Calculated properties

Q: What does HSE06+D3 give for PbCl2-type ThS$_2$ [Pnma]?
A: The calculated band gap is 1.56 eV.

Task: estimate the r2SCAN+rVV10 shifted to the HSE06 gap result for C12H5N5O2S6 [P-1].
Answer: calculated optical absorption onset relative to E$_g$ 0.04 eV, direct absorption edge (α = 10 μm⁻¹) 0.96 eV and ideal solar cell efficiency η (thickness L = 0.5 μm, direct absorption) 21.2 %

Task: estimate the r2SCAN meta-GGA result for V$_2$RhGe [P2$_1$/m].
Answer: resistivity–mean free path product along the worst axis 18.0 ×10⁻¹⁶ Ω m² and current spin polarization -26 %

Q: What does r2SCAN meta-GGA give for Ta$_5$GeSi$_2$ [I4/mcm]?
A: The tantalum 5d density of states at the Fermi energy per eV per tantalum atom is 0.49, the germanium 4s density of states at the Fermi energy per eV per germanium atom is 0.007, the germanium 4p density of states at the Fermi energy per eV per germanium atom is 0.065 and the silicon 3p density of states at the Fermi energy per eV per silicon atom is 0.077.

Task: estimate the HSE06 hybrid DFT result for interstitial Cl in amorphous Al2O3 (mean over sites) (remark: this method missed its lab check; a learned potential made the glass; only 1 of 6 sites gave a value).
Answer: vertical level position in the gap measured from E$_V$, charge change 0 to +1 -0.67 eV, vertical charge transition level below the CBM, charge 0 to +1 5.99 eV, vertical level position in the gap measured from E$_V$, charge change -1 to 0 -0.05 eV and vertical charge transition level below the CBM, charge -1 to 0 5.49 eV

Task: estimate the r2SCAN meta-GGA result for V2Ru3In [P4/mmm].
Answer: unscreened Drude ħω_p 3.32 eV, minimum unscreened ħω_p over polarizations 1.50 eV, lowest plasmon energy 13.09 eV, solar absorptance of an opaque sample 39 %, luminous transmittance of a 10 nm thick film 10 % and width of the energy range where the principal components of Re ε differ in sign 0.00 eV

Q: What does r2SCAN meta-GGA give for Cu$_2$CoHfSe$_4$ [I$\bar{4}$2m]?
A: The magnetization M is 0.00 Bohr magnetons per atom.

Task: estimate the r2SCAN meta-GGA result for MgBe7S5Se3 [P3m1].
Answer: harmonic average of the effective mass of holes over crystal directions 0.582 m0 and median photon energy of the optical transitions 7.553 eV

Task: estimate the r2SCAN meta-GGA result for BaSr$_2$PbO$_5$ [Immm].
Answer: calculated band gap 2.19 eV

Q: What does r2SCAN+rVV10 give for C3H12CuN2O9S [P-1]?
A: The net magnetization is 0.046 T.

Task: estimate the r2SCAN+rVV10 result for orthorhombic K$_2$S$_3$(110)/hexagonal MnTe(0001).
Answer: work per unit area to separate the interface into two free surfaces 0.54 J/m², shortest nearest-neighbour distance across the interface 2.49 angstrom and interface dipole (ID) -2.30 eV

Q: What does optB88-vdW give for VW [Fd$\bar{3}$m]?
A: The near-Fermi-level density of states (DOS, window half-width ≈ 0.2 eV) is 0.891 states/eV per atom and the Fermi-surface average of v$_F$ is 5.223 10⁵ m/s.

Q: What does r2SCAN with HSE06 band edges give for a Bi monovacancy in CaBi$_2$Ta$_2$O$_9$ [Cmc2$_1$] (remark: further charges may be stable)?
A: The ZPL (e⁻ capture at q = +1) is 2.46 eV, the Franck-Condon shift d$_{FC}$ for capture of an electron by a center of charge +1 is 1.54 eV, the ⟨ħω⟩ (e⁻ capture, initial q = +1) is 84 meV, the classical electron capture barrier ΔE$_b$ (initial charge +1) is 0.14 eV, the peak photon energy emitted if electron capture by the +1 charge state is radiative is 0.92 eV and the spectral width of the emission at room temperature (e⁻ capture, initial q = +1) is 0.88 eV.

Task: estimate the WC result for AgCuSc2Te4 [Ima2, no. 46].
Answer: calculated lowest direct bandgap 0.470 eV

As measured, unstrained Cu3AsS4 (Pmn21) has a volume of 18.37 Å³/atom (diffraction).
Task: estimate the r2SCAN meta-GGA result for luzonite Cu$_3$AsS$_4$ (-2.4% biaxial strain in the (100) plane).
Answer: atomic volume 17.7 Å³ per atom

Q: What does r2SCAN meta-GGA give for Fe3Co [P4/nmm]?
A: The average QTAIM atomic volume of Fe is 11.4 Å^3 and the average QTAIM atomic volume of Co is 11.9 Å^3.

Task: estimate the r2SCAN meta-GGA result for Zr$_2$TiFe$_4$As$_4$ [Pm].
Answer: E$_f$ -0.62 eV/atom

Q: What does DFT-LDA give for In3AlTe6 [R3]?
A: The calculated band gap is 0.00 eV.

Q: What does r2SCAN+U give for CeTiO$_3$Cl [C2/m]?
A: The electron effective mass m* is 10.00 m0.

Task: estimate the r2SCAN + SOC result for negative charge carriers (e⁻) in Nb$_2$Ru$_3$Ge$_2$ [R3m] (remark: The undoped crystal's own electrons and holes change the coefficient by 10 μV/K or more up to 10¹⁸ per cm³ at 300 K, up to 10¹⁹ at 600 K and up to 10²⁰ at 900 K, and the second set's often at heavier doping and lower temperature too. Those values hang on the gap, and on giving electrons and holes the same relaxation time. HSE06 gives these bands a gap of 0.69 eV).
Answer: thermoelectric power at 900 K and a carrier density of 1e+18 cm⁻³ -78 μV/K, thermoelectric power at 900 K and a carrier density of 1e+19 cm⁻³ -112 μV/K, thermoelectric power at 900 K and a carrier density of 1e+20 cm⁻³ -184 μV/K and thermoelectric power at 900 K and a carrier density of 1e+21 cm⁻³ -67 μV/K

Q: What does r2SCAN+rVV10 with HSE06 band edges give for tetragonal TeO$_2$(100) on rutile CoF$_2$(100)?
A: The valence band offset (TeO$_2$ relative to CoF$_2$) is -0.349 eV and the conduction band offset (TeO$_2$ relative to CoF$_2$) is -1.19 eV.

Task: estimate the r2SCAN meta-GGA result for Ag$_4$Zn$_8$Al [Pmm2].
Answer: average QTAIM atomic volume of Ag 18.2 Å^3, average QTAIM atomic volume of Zn 14.6 Å^3 and average QTAIM atomic volume of Al 14.6 Å^3

Task: estimate the SevenNet-l3i5 (machine-learned potential) result for ZrTiTe$_4$ [C2/m] (remark: doubtful: it includes the strain energy of another functional's geometry).
Answer: E$_f$ -0.80 eV/atom

Q: What does HSE06 hybrid DFT give for Mn$_2$PtSe$_6$ [C2/m]?
A: The calculated direct band gap is 0.32 eV.

As measured, Bi2Te3 (R-3m) has a formation enthalpy of -77.38 kJ/mol (273 K, metal solution calorimetry).
Q: What does vdW-DF-cx give for rhombohedral Bi2Te3 [R-3m]?
A: The E$_f$ is -0.22 eV/atom.

Task: estimate the r2SCAN + SOC result for AgBiOS [P4/nmm] (remark: The undoped crystal's own electrons and holes change the coefficient by 10 μV/K or more up to 10¹⁸ per cm³ at 600 K and up to 10¹⁹ at 900 K, and the second set's often at heavier doping and lower temperature too. Those values, of which some even have their sign reversed, hang on the gap, and on giving electrons and holes the same relaxation time. r2SCAN usually makes a gap too narrow. HSE06 gives these bands a gap of 1.12 eV).
Answer: 600 K conductivity-to-relaxation-time ratio (undoped) 0.0090 ×10¹⁸ per Ω m s and 900 K conductivity-to-relaxation-time ratio (undoped) 0.15 ×10¹⁸ per Ω m s

Task: estimate the HSE06 hybrid DFT result for poitevinite (CuSO$_4$·H$_2$O).
Answer: maximum absolute site-projected moment within Cu spheres 0.80 Bohr magnetons

Q: What does HSE06 hybrid DFT give for La4AcN5 [Immm]?
A: The calculated band gap is 0.62 eV.

Task: estimate the r2SCAN meta-GGA result for AgZn$_8$Ga$_5$ [I$\bar{4}$].
Answer: calculated band gap 0.00 eV

Q: What does r2SCAN meta-GGA give for Fe$_5$CuAl$_6$ [Cmmm]?
A: The copper site moment is 0.05 Bohr magnetons.

Q: What does r2SCAN with HSE06 band edges give for YZn on ZnO(0001) (remark: this method failed its lab check)?
A: The Φ$_{Bn}$ is -0.20 eV and the Φ$_{Bp}$ is 2.70 eV.

Q: What does r2SCAN meta-GGA give for ScZnAl$_2$ [Cmcm]?
A: The calculated band gap is 0.00 eV.